Calculated properties

Compound; Space group; Case; Method; Average volume per atom [Å³ per atom]; experiment
Eu₂MgF₆; P-3m1; -; DFT-r2SCAN; 12.6; -
CaZn₂As₂; P-3m1; at p = 4 GPa; DFT-PBEsol; 19.3; CaZn2As2 (P-3m1) at ambient pressure: volume = 21.03 Å³/atom (diffraction)
PON; Pna2₁; -; DFT-r2SCAN; 12.4; -
rocksalt LiCl; Fm-3m; -; PET-MAD-S 1.6 (machine-learned potential); 16.8; volume = 17.00 Å³/atom (diffraction)